D019 Ti3In, (0001) biaxial strain, ε = -0.5%
functional: PBEsol+DMFT
electronic specific-heat coefficient γ: 11.952 mJ/(mol K²)

ZrVPt4Ga2 (P-6m2), 1 + 1 superlattice
functional: PBEsol+DMFT
electronic specific-heat coefficient γ: 9.304 mJ/(mol K²)

RhAg4 (I4/m)
functional: PBEsol+DMFT
electronic specific-heat coefficient γ: 6.415 mJ/(mol K²)

VTaP2 (Imm2), same cell size and shape as VMoP2
functional: PBEsol+DMFT
electronic specific-heat coefficient γ: 1.392 mJ/(mol K²)

Ca2Rh2Ag (Immm)
functional: PBEsol+DMFT
electronic specific-heat coefficient γ: 15.425 mJ/(mol K²)

TaMo2C2 (C2/m)
functional: PBEsol+DMFT
electronic specific-heat coefficient γ: 6.080 mJ/(mol K²)

Hf2VC3 (I4/mmm)
functional: PBEsol+DMFT
electronic specific-heat coefficient γ: 6.216 mJ/(mol K²)

ThCr2Si2-type BaPd2As2 (I4/mmm), at 3 GPa
functional: PBEsol+DMFT
electronic specific-heat coefficient γ: 4.920 mJ/(mol K²)
lab value: BaPd2As2 (I4/mmm): Sommerfeld coefficient = 6.1 mJ/(mol K²) (by heat capacity, on single crystals)

YRuSi (P4/nmm)
functional: PBEsol+DMFT
electronic specific-heat coefficient γ: 4.539 mJ/(mol K²)

MoP, (110) slab, thickness ≈ 8 Å, N substituted for the outermost P
functional: PBEsol+DMFT
electronic specific-heat coefficient γ: 4.912 mJ/(mol K²)

HfTiAu2 (C2/m), +1.2% uniaxial strain along [100]
functional: PBEsol+DMFT
electronic specific-heat coefficient γ: 26.668 mJ/(mol K²)

alpha-Ti (P63/mmc)
functional: PBEsol+DMFT
electronic specific-heat coefficient γ: 2.687 mJ/(mol K²)
lab value: Sommerfeld coefficient = 3.4 mJ/(mol K²) (low-temperature calorimetry)

CaTiGa (P4/nmm), same cell size and shape as CaScGa
functional: PBEsol+DMFT
electronic specific-heat coefficient γ: 6.549 mJ/(mol K²)

CoTe2 (P-3m1)
functional: PBEsol+DMFT
electronic specific-heat coefficient γ: 3.855 mJ/(mol K²)
lab value: CoTe2 (Pnnm): Sommerfeld coefficient = 12.45 mJ/(mol K²) (below 7 K, from the heat capacity, on a single crystal)

NbMoWReSe8 (Pmm2)
functional: PBEsol+DMFT
electronic specific-heat coefficient γ: 14.76 mJ/(mol K²)

TiTa2Fe3 (P4/mmm)
functional: PBEsol+DMFT
electronic specific-heat coefficient γ: 38.832 mJ/(mol K²)

TiTaIn2 (P4/mmm)
functional: PBEsol+DMFT
electronic specific-heat coefficient γ: 7.768 mJ/(mol K²)

Sc2TiZn3 (P4/mmm), (110) surface, 4.6 Å film
functional: PBEsol+DMFT
electronic specific-heat coefficient γ: 29.328 mJ/(mol K²)

CoNi5 (Cmmm)
functional: PBEsol+DMFT
electronic specific-heat coefficient γ: 150.66 mJ/(mol K²)

B2 RhGa (Pm-3m), (110) surface, 4.2 Å thick
functional: PBEsol+DMFT
electronic specific-heat coefficient γ: 3.268 mJ/(mol K²)

HfNbS2Te2 (P3m1)
functional: PBEsol+DMFT
electronic specific-heat coefficient γ: 11.994 mJ/(mol K²)

Hf2NbAg (P4/mmm)
functional: PBEsol+DMFT
electronic specific-heat coefficient γ: 9.584 mJ/(mol K²)

TaNbSn (I4mm), (100) surface, 3.5 Å film
functional: PBEsol+DMFT
electronic specific-heat coefficient γ: 6.144 mJ/(mol K²)

Ba2CuO4 (I4/mmm), (001) surface, 19.1 Å thick
functional: PBEsol+DMFT
electronic specific-heat coefficient γ: 2.457 mJ/(mol K²)

W3NbSi2C6 (P3m1)
functional: PBEsol+DMFT
electronic specific-heat coefficient γ: 18.60 mJ/(mol K²)

La2FeGaC (P4/mmm)
functional: PBEsol+DMFT
electronic specific-heat coefficient γ: 15.040 mJ/(mol K²)

Fe2CoNiGe8 (Immm), (010) biaxial strain, ε = +0.8%
functional: PBEsol+DMFT
electronic specific-heat coefficient γ: 30.36 mJ/(mol K²)

Hf4FeGa (P4/mcc)
functional: PBEsol+DMFT
electronic specific-heat coefficient γ: 12.828 mJ/(mol K²)

Zr4VMo5Ir2 (Amm2), +1.2% shear deformation between [100] and [001]
functional: PBEsol+DMFT
electronic specific-heat coefficient γ: 26.68 mJ/(mol K²)

Zr2CrAg (P4/mmm)
functional: PBEsol+DMFT
electronic specific-heat coefficient γ: 12.596 mJ/(mol K²)

CaMnRhP2 (I-4m2)
functional: PBEsol+DMFT
electronic specific-heat coefficient γ: 6.270 mJ/(mol K²)

TiTaCr2C4 (R-3m)
functional: PBEsol+DMFT
electronic specific-heat coefficient γ: 20.928 mJ/(mol K²)